DFT results

rock-salt ScSb, -0.5% biaxial strain in the (110) plane by DFT-PBEsol → frequency of the lowest Γ-point optical mode (negative values denote imaginary frequencies) 221.0 1/cm, electron-phonon coupling parameter 0.116, electron mean free path at 300 K 25.70 nm
Nb2VCN2 (P-6m2) by MACE-MPA-0 (machine-learned potential) → frequency of the lowest Γ-point optical mode (negative values denote imaginary frequencies) 101.7 1/cm
MgZn3Se4 (I-42m) by DFT-PBEsol → frequency of the lowest Γ-point optical mode (negative values denote imaginary frequencies) 68.35 1/cm, mean high-frequency relative permittivity 6.597, directionally averaged lattice thermal conductivity κL at 300 K 11.73 W/(m·K), κ_lat ⊥ c at 300 K 11.68 W/(m·K), lattice thermal conductivity in the c direction at 300 K 11.84 W/(m·K), lattice thermal conductivity (κxx + κyy + κzz)/3 at 300 K with one isotope per element 12.15 W/(m·K)
WSiAs (P4/nmm) by DFT-PBEsol → frequency of the lowest Γ-point optical mode (negative values denote imaginary frequencies) 115.1 1/cm
AlAs, -2% biaxial strain in the (111) plane by DFT-PBEsol → frequency of the lowest Γ-point optical mode (negative values denote imaginary frequencies) 362.2 1/cm, directionally averaged lattice thermal conductivity κL at 300 K 73.28 W/(m·K), κ_lat ⊥ c at 300 K 71.57 W/(m·K), lattice thermal conductivity in the c direction at 300 K 76.69 W/(m·K), lattice thermal conductivity (κxx + κyy + κzz)/3 at 300 K with one isotope per element 73.28 W/(m·K) [measured: unstrained AlAs (F-43m): thermal conductivity = 84 W/(m K) (bulk, approximate value); unstrained AlAs (zincblende, F-43m): thermal conductivity = 0.8 W/(cm K), or 80 W/(m K), thermal conductivity = 0.91 W/(cm K) (300 K)]
MoGeSi (I4mm) by DFT-PBEsol → frequency of the lowest Γ-point optical mode (negative values denote imaginary frequencies) 201.1 1/cm, ρph(300 K) in the ab plane 20.05 micro-ohm cm, phonon contribution to the c-axis resistivity at 300 K 14.28 micro-ohm cm, electron-phonon coupling parameter 0.089, electron mean free path at 300 K 31.30 nm
RuAgCu2 (P3m1) by DFT (r2SCAN) → frequency of the lowest Γ-point optical mode (negative values denote imaginary frequencies) 60.41 1/cm
Y2ScAlO6 (P4/mmm) by SevenNet-0 (machine-learned potential) → frequency of the lowest Γ-point optical mode (negative values denote imaginary frequencies) -220.9 1/cm
NbW3 (P4/mmm) by PET-MAD-S 1.6 (machine-learned potential) → frequency of the lowest Γ-point optical mode (negative values denote imaginary frequencies) 130.2 1/cm
TiSi (Cmmm), +4.5% biaxial strain in the (001) plane by DFT (r2SCAN) → frequency of the lowest Γ-point optical mode (negative values denote imaginary frequencies) 132.1 1/cm
B3 ZnO, +2.4% biaxial strain in the (001) plane, other dimensions held by DFT-PBEsol → frequency of the lowest Γ-point optical mode (negative values denote imaginary frequencies) 339.8 1/cm
chalcopyrite ZnSiAs2, -3% biaxial strain in the (100) plane by DFT-PBEsol → frequency of the lowest Γ-point optical mode (negative values denote imaginary frequencies) 65.18 1/cm
HfNiGe (F-43m) by WC → frequency of the lowest Γ-point optical mode (negative values denote imaginary frequencies) 198.3 1/cm
TiNi2Zr (Fm-3m), on the lattice of TiNi2Al by DFT-PBEsol → frequency of the lowest Γ-point optical mode (negative values denote imaginary frequencies) 125.9 1/cm
TiCl2 (Fm-3m) by PET-OMat-S (machine-learned potential) → frequency of the lowest Γ-point optical mode (negative values denote imaginary frequencies) 206.4 1/cm
Zr2Ag (I4/mmm), +1.5% biaxial strain in the (001) plane, other dimensions held by DFT-PBEsol → frequency of the lowest Γ-point optical mode (negative values denote imaginary frequencies) 113.3 1/cm, ρph(300 K) in the ab plane 29.92 micro-ohm cm, phonon contribution to the c-axis resistivity at 300 K 22.31 micro-ohm cm, electron-phonon coupling parameter 0.366, electron mean free path at 300 K 6.708 nm
NaNCO (R3m), -0.75% biaxial strain in the (0001) plane by DFT-PBEsol → frequency of the lowest Γ-point optical mode (negative values denote imaginary frequencies) 119.6 1/cm
WC-type ZrS (P-6m2) by optB88-vdW → frequency of the lowest Γ-point optical mode (negative values denote imaginary frequencies) 299.4 1/cm
CdZnIn4O8 (F-43m) by DFT-PBEsol → frequency of the lowest Γ-point optical mode (negative values denote imaginary frequencies) 76.75 1/cm, optical birefringence (extraordinary minus ordinary) 0.000
matlockite-type BaFI (P4/nmm) by PET-OMAD-S (machine-learned potential) → frequency of the lowest Γ-point optical mode (negative values denote imaginary frequencies) 60.44 1/cm
antifluorite Li2Se by DFT-PBEsol → frequency of the lowest Γ-point optical mode (negative values denote imaginary frequencies) 285.3 1/cm, directionally averaged lattice thermal conductivity κL at 300 K 10.75 W/(m·K), lattice thermal conductivity (κxx + κyy + κzz)/3 at 300 K with one isotope per element 11.74 W/(m·K)
beta-NaN3, at 7.5 GPa by DFT-PBEsol → frequency of the lowest Γ-point optical mode (negative values denote imaginary frequencies) 151.9 1/cm
GeSn6C (Pm) by DFT (LDA) → frequency of the lowest Γ-point optical mode (negative values denote imaginary frequencies) 25.12 1/cm
RhCuAl2 (Fm-3m) by DFT-PBE → frequency of the lowest Γ-point optical mode (negative values denote imaginary frequencies) 126.7 1/cm
HgZnS2 (P3m1) by Stillinger-Weber (force field) → frequency of the lowest Γ-point optical mode (negative values denote imaginary frequencies) 74.56 1/cm
Ga (Cmce), at 5 GPa by MACE-MPA-0 (machine-learned potential) → frequency of the lowest Γ-point optical mode (negative values denote imaginary frequencies) 75.71 1/cm
Ta2VTiC2 (P3m1) by MACE-MPA-0 (machine-learned potential) → frequency of the lowest Γ-point optical mode (negative values denote imaginary frequencies) 67.16 1/cm
MoB (Cmcm), on the lattice of NbB by PET-OMAD-S (machine-learned potential) → frequency of the lowest Γ-point optical mode (negative values denote imaginary frequencies) 177.2 1/cm
AlN by AM05 → frequency of the lowest Γ-point optical mode (negative values denote imaginary frequencies) 234.8 1/cm
In2BP3 (I-4m2) by DFT-PBE → frequency of the lowest Γ-point optical mode (negative values denote imaginary frequencies) 53.82 1/cm
Y6ScGaN8 (C2/m) by PET-OMat-S+D3(BJ) (machine-learned potential) → frequency of the lowest Γ-point optical mode (negative values denote imaginary frequencies) -52.71 1/cm
zinc-blende BP (F-43m), +2.4% biaxial strain in the (001) plane by DFT-PBEsol → frequency of the lowest Γ-point optical mode (negative values denote imaginary frequencies) 780.4 1/cm, directionally averaged lattice thermal conductivity κL at 300 K 396.4 W/(m·K), κ_lat ⊥ c at 300 K 397.0 W/(m·K), lattice thermal conductivity in the c direction at 300 K 395.1 W/(m·K), lattice thermal conductivity (κxx + κyy + κzz)/3 at 300 K with one isotope per element 436.7 W/(m·K) [measured: unstrained BP (F-43m): thermal conductivity = 350 W/(m K) (300 K), thermal conductivity = 540 W/(m K); unstrained BP (cubic, F-43m): thermal conductivity = 500 W/(m K) (298 K)]